Simulation summary

| Crystal | Symmetry | System | observed | Theory | vL (polycrystal) [km s⁻¹] | vt (polycrystal) [km s⁻¹] | θD from elastic constants [K] |
|---|---|---|---|---|---|---|---|
| cubic Li3Sb | - | uniaxial strain ε = +1.6% along [110] | - | DFT-PBEsol | 4.461 | 2.799 | 355.1 |
| cubic CaCl3Ni | #221 | - | - | MACE-MPA-0 (machine-learned potential) | 4.510 | 1.734 | 212.2 |
| rock-salt IRb | #225 | - | longitudinal speed of sound 2.24 km/s (B1, polycrystal), transverse speed of sound 1.198 km/s (298 K), Debye temperature 115 K (measured at about half the Debye temperature) | DFT-PBEsol | 2.233 | 1.205 | 109.7 |
| C15 Al2Ca | #227 | - | - | PET-OMAD-S (machine-learned potential) | 6.428 | 3.826 | 457.8 |